DFT results

InCuTeS in I2<sub>1</sub>2<sub>1</sub>2<sub>1</sub> by r2SCAN+rVV10 → magnitude of C<sub>Q</sub>(In) 67.0 MHz, highest-frequency In NQR line 11.1 MHz, EFG V<sub>zz</sub> (Te) -26.7 ×10²¹ V/m², Te-site field-gradient asymmetry parameter 0.72, EFG V<sub>zz</sub> (S) -6.94 ×10²¹ V/m², S-site field-gradient asymmetry parameter 0.37
Mg2AuGa8 in P4/mmm by r²SCAN → imaginary part of the interband dielectric function at 3 eV 9.8, imaginary part of the interband dielectric function at 5 eV 2.2
NiSe<sub>5</sub>SF<sub>2</sub> in P1 by HSE03 → theoretical E<sub>g</sub> 1.76 eV
AuAgPt<sub>2</sub> in P2/m by r²SCAN → minimum optical phonon frequency ω<sub>min</sub> at the Γ point (imaginary modes negative) 65.66 cm⁻¹
InSbSe<sub>3</sub>, nanosheet by r²SCAN → electron affinity χ 4.74 eV
Cu<sub>4</sub>SrS<sub>3</sub> in Cmcm by r²SCAN → EFG V<sub>zz</sub> (Sr) 1.62 ×10²¹ V/m², Sr-site field-gradient asymmetry parameter 0.62, magnitude of C<sub>Q</sub>(Sr) 12.0 MHz, highest-frequency Sr NQR line 1.93 MHz
tetragonal TiSrO<sub>3</sub> in I4/mcm by r²SCAN → large-polaron binding energy for holes 275 meV, Fröhlich polaron binding energy E<sub>p</sub> (electron) 180 meV
Pd<sub>2</sub>Se<sub>3</sub>S in C2/m by r2SCAN+rVV10 → mean net atomic charge of Pd from Bader analysis 0.34 e, mean net atomic charge of Se from Bader analysis -0.11 e, mean net atomic charge of S from Bader analysis -0.37 e
RbTlCdBr6 in P312 by r2SCAN+rVV10 shifted to the HSE06 gap → ordinary refractive index at 589 nm 2.03, RI at 589 nm (along c) 1.98
Ca2Pd5Au12 in R-3m by r²SCAN → mean atoms-in-molecules (AIM) basin volume for Ca 14.4 Å^3, mean atoms-in-molecules (AIM) basin volume for Pd 16.5 Å^3, mean atoms-in-molecules (AIM) basin volume for Au 20.4 Å^3
MoSe<sub>2</sub> in P-6m2 by r2SCAN+rVV10 → ab-plane hole mass 0.94 mₑ, m*<sub>h</sub>,∥c 2.9 mₑ [experiment: MoSe2 (P63/mmc): hole mass 0.6 m_e (monolayer, 80 K, micro-ARPES); MoSe2 (phase not stated): hole mass 0.67 m_e (monolayer, spin-resolved, lighter of two spin-split valence bands)]
PdRh<sub>3</sub>Sr<sub>2</sub>Ge<sub>4</sub> in P-4m2, neutral interstitial H atom, 30-atom cell, μ<sub>i</sub> = μ<sub>i</sub>(pure element) by r2SCAN+SOC (remark: doubtful: it includes the strain energy of another functional's geometry) → defect formation energy 0.22 eV
alpha-AlAgO<sub>2</sub> by r²SCAN → density ρ 6.30 g/cc, E<sub>hull</sub> (compound itself excluded from the hull) -59 meV per atom, cohesion energy 5.21 eV atom⁻¹
WZnN<sub>2</sub> in P6<sub>3</sub>mc, holes in the valence band by r2SCAN + spin-orbit coupling (remark: The undoped crystal's own electrons and holes change the coefficient by 10 μV/K or more up to 10¹⁹ per cm³ at 300 K, up to 10²⁰ at 600 K and up to 10²⁰ at 900 K, and the second set's often at heavier doping and lower temperature too. Those values, of which some even have their sign reversed, hang on the overlap, and on giving electrons and holes the same relaxation time. r2SCAN can close a real gap. HSE06 gives these bands a gap of 0.35 eV) → maximum power factor per unit relaxation time (PF/τ) at 900 K 12 ×10¹⁰ W/(m K² s)
TlGeSbBr<sub>6</sub> in P312, neutral interstitial Li atom, 27-site supercell by LDA (remark: doubtful) → total magnetization of the cell 0.253 μ_B, largest on-site spin moment 0.042 μ_B
Li3CoO4 in Cmmm by r²SCAN (remark: not the ground state; doubtful: the gap is so narrow that the bands may be inverted) → harmonic mean of the directional hole effective masses 2.548 mₑ